| Compound | Space group | Case | Theory | Remark | Result | experiment |
|---|---|---|---|---|---|---|
| Ga₄AlAsSb₄ | R3m | - | PET-OMAD-S (machine-learned potential) | - | lowest optical phonon frequency at Γ (imaginary shown as negative) 31.81 1/cm; average κL at room temperature 16.34 W m-1 K-1; κL perpendicular to c at room temperature 17.70 W m-1 K-1; average κL at room temperature (isotopically pure) 16.59 W m-1 K-1 | - |
| Sr₃CoTa₂O₉ | P3̄m1 | - | r²SCAN+U | - | pressure coefficient of the band gap dE_g/dP -31.7 meV/GPa; computed slope of Eg versus the natural logarithm of volume 5.09 eV; computed V(∂Eg^dir/∂V) 4.70 eV; log-log slope of magnetic moment versus volume -0.04; bulk modulus 161 GPa | - |
| La₃Ga₃Al₂ | Cmcm | - | DFT (r2SCAN) | - | ⟨ε2^inter⟩ (800–2500 nm) 33 | - |
| amorphous Co62P24Y8Si6 | - | - | DFT (r2SCAN) | a learned potential made the glass | mass per unit volume 7.098 g/cm^3; formation energy per atom (E_form) -0.390 eV/atom | - |
| La₆ZrO₁₂ | R3̄ | - | hybrid DFT (HSE06) | - | electronic DOS in a window of about ±0.4 eV centered on the Fermi energy 0.845 states/eV per atom | - |
| TiAg | Pmma | ε_biax = +2.4% in the (010) plane, all other strains zero | hybrid DFT (HSE06) | - | computed band gap Eg 0.00 eV | - |
| ZnGa₃ON₃ | P1 | F incorporated on the O sublattice, Wyckoff site 1a, x = 0.48, y = 0.48, z = 0.7 | r²SCAN with HSE06 band edges | - | charge-state transition level (1+/0) under the CBM 0.03 eV | - |
| Cs₅Sb₂Br₁₂ | C2/m | - | r²SCAN+rVV10 | - | formation enthalpy -1.37 eV/atom | - |
| Cu₂SiSe₂S | Cmc2₁ | - | hybrid DFT (HSE06) | - | computed band gap Eg 1.89 eV | - |
| K contact to GaSb(110) | - | - | r²SCAN with HSE06 band edges | this method failed a lab check: a barrier's change between two contacts on one III–V crystal; this method failed a lab check: a barrier's change between two nitrides or other such compounds on Si or Ge | n-SBH 0.05 eV; p-SBH 0.49 eV | - |
| ordered Hg₀.₅Zn₀.₅F₃ | P1̄ | - | DFT (r2SCAN) | - | lightness (L*) 57; CIE a* -4; CIELAB b* 23; chroma C* 24 | - |
| C₂₂H₂₈K₂O₁₄ | P1̄ | - | r²SCAN+rVV10 | - | bulk modulus 22 GPa | - |
| Lu₂O₂(O₂) | C2/m | Lu vacancy | r²SCAN with HSE06 band edges | further charges may be stable | unpaired-spin count for q = -2 1; unpaired-spin count for q = -3 0.00 | - |
| C₁₂H₁₄Br₂N₂PdS | P1̄ | - | r²SCAN+rVV10 | - | computed band gap Eg 2.56 eV | - |
| Y4GeTe2S | P2/m | - | r²SCAN+rVV10 | - | average QTAIM charge of Y 1.70 e; average QTAIM charge of Ge -2.22 e; average QTAIM charge of Te -1.44 e; average QTAIM charge of S -1.71 e | - |
| BaLa₄Cu₄FeO₁₃ | P4/m | - | r²SCAN+U | - | largest local spin moment inside an integration sphere 3.84 μB | - |
| TaMo₂Si₆ | C222 | - | DFT (r2SCAN) | - | resistivity–mean free path product along the worst axis 55.7 ×10⁻¹⁶ Ω m² | - |
| Ba₂PtAg₃ | Fmmm | - | DFT (r2SCAN) | - | density of states at the Fermi level 0.36 per eV per atom | - |
| SnSe₂ | Fd3̄m | - | DFT-LDA | - | volume per atom 26.0 Å³ per atom | SnSe2 (P-3m1): volume 25.74 Å³/atom (diffraction) |
| Rb₂KPb₂F₇ | C2/m | - | r²SCAN shifted to the HSE06 gap+SOC | - | long-wavelength refractive index 1.60; ε_inf 2.57; 589 nm refractive index 1.63; zero-frequency electronic birefringence Δn(0) 0.014; birefringence at 589 nm 0.016; Abbe's number 29 | - |
| YIrPdGe₂ | I4̄m2 | - | DFT (r2SCAN) | - | DOS at EF with SOC 0.54 per eV per atom | - |
| YIrGe | P4/nmm | - | DFT (r2SCAN) | - | Y-site Vzz -4.45 ×10²¹ V/m²; asymmetry parameter η of the Y EFG tensor 0.00; Ge-site Vzz -3.73 ×10²¹ V/m²; asymmetry parameter η of the Ge EFG tensor 0.00; Ge NQCC (absolute value) 17.7 MHz; highest pure quadrupole resonance frequency of germanium 2.94 MHz | - |
| alpha-Mg₃Sb₂ | - | at the r2SCAN+rVV10 geometry | G0W0 from r²SCAN | - | computed band gap Eg 0.99 eV | band gap 0.82 eV (α, 298 K) |
| Mg₂CdTe₃ | Cc | temperature: 300, grain: 20 | r²SCAN+rVV10 | - | r2SCAN Boltzmann-transport lattice thermal conductivity κl along the best-conducting direction at room temperature 4.78 W m-1 K-1; lattice contribution to the thermal conductivity at room temperature (directional average, single isotope per element, r2SCAN + BTE) 4.61 W m-1 K-1; relative weight of four-phonon processes in the scattering of heat-conducting phonons at room temperature (r2SCAN Boltzmann transport) 17.8 %; mean free path above which phonons carry half of the heat at room temperature (Boltzmann transport, r²SCAN) 162.7 nm; κ_lat along the a axis at room temperature from the phonon Boltzmann equation in r2SCAN 4.63 W m-1 K-1; b-axis lattice thermal conductivity at room temperature from the Boltzmann transport equation with r2SCAN 4.29 W m-1 K-1 | - |